## La2PdAl2 in C2/m
DFT (r2SCAN) results
heat of formation: -0.62 eV per atom

## Rh2CuSb in I4/mmm
DFT (r2SCAN) results
heat of formation: -0.32 eV per atom

## Fe5Sn in P-3m1
DFT-PBEsol results
heat of formation: 0.04 eV per atom

## dinickel boride (Ni2B) in Pnma
DFT (r2SCAN) results
heat of formation: -0.26 eV per atom
measured: Ni2B (tetragonal, I4/mcm): formation enthalpy = -63.8 kJ/mol (298 K)

## AuAg2In2 in I4mm
optB88-vdW results
remark: doubtful: it includes the strain energy of another functional's geometry
heat of formation: 0.01 eV per atom

## cesium iodate (CsIO3) in Pmn21
DFT (r2SCAN) results
heat of formation: -1.13 eV per atom
measured: CsIO3 (cubic, Pm-3m): formation enthalpy = -547 kJ/mol

## SrIrF6 in P-1
DFT (r2SCAN) results
heat of formation: -2.68 eV per atom

## Co4Al3Ge in Pmmm
DFT-PBEsol results
heat of formation: -0.51 eV per atom

## HfPd4Ga3 in R-3m
DFT-PBEsol results
heat of formation: -0.65 eV per atom

## β-selenium dioxide
r2SCAN+rVV10 results
heat of formation: -0.75 eV per atom
measured: SeO2 (P42/mbc): formation enthalpy = -56.33 kcal/mol (298 K)

## Mg3Au2Zn2 in Cmmm
DFT (r2SCAN) results
heat of formation: -0.35 eV per atom

## CsRbNpS3 in C2/c
r2SCAN+rVV10 results
heat of formation: -1.62 eV per atom

## CdAlCl5 in Immm
PET-MAD-S 1.6 (machine-learned potential) results
heat of formation: -1.42 eV per atom

## K3Tl3CaBr8 in R-3m
r2SCAN+rVV10 results
heat of formation: -1.61 eV per atom

## Zr2PdAu in P4/mmm
PET-MAD-S 1.6 (machine-learned potential) results
heat of formation: -0.56 eV per atom

## Mg2Rh in I4/mcm
DFT (LDA) results
remark: doubtful: it includes the strain energy of another functional's geometry
heat of formation: -0.36 eV per atom

## TlPbCuAs2S5 in P-1
DFT (r2SCAN) results
heat of formation: -0.36 eV per atom

## ScGaO2 in C2/m
DFT (r2SCAN) results
heat of formation: -2.77 eV per atom

## Sn5SiN8 in R-3m
PET-OMat-S (machine-learned potential) results
heat of formation: 0.05 eV per atom

## NaPuVCl6 in P-31c
r2SCAN+U+rVV10 results
heat of formation: -2.05 eV per atom

## ScMo2N3 in Cmcm
DFT (r2SCAN) results
heat of formation: -1.01 eV per atom

## AlInSe2 in Cm
r2SCAN+SOC results
heat of formation: -0.70 eV per atom

## Ba6IrBi2 in P21/c
r2SCAN+rVV10 results
heat of formation: -0.72 eV per atom

## Cu5MnFe4In10O25 in Amm2
r2SCAN+U results
heat of formation: -1.66 eV per atom

## EuPd2Sn2 in P4/nmm
DFT (r2SCAN) results
heat of formation: -0.76 eV per atom

## MoIr2Ga in P4/mmm
DFT (r2SCAN) results
heat of formation: -0.41 eV per atom

## Fr2BaNb2O7 in C2/m
DFT (r2SCAN) results
heat of formation: -2.79 eV per atom

## LiMgHgP in F-43m
WC results
heat of formation: -0.52 eV per atom

## Ba2Zn3SnGe4 in P-4m2
DFT (r2SCAN) results
heat of formation: -0.38 eV per atom

## LuRhO3 in Pnma
DFT (r2SCAN) results
heat of formation: -2.41 eV per atom
measured: formation enthalpy = -1180 kJ/mol, or -2.45 eV per atom (at 298 K, by a solid-electrolyte electrochemical cell)

## RbTl2UI6 in R3
r2SCAN+U results
heat of formation: -1.16 eV per atom

## Y2RhSbO7 in Imma
DFT (r2SCAN) results
heat of formation: -2.56 eV per atom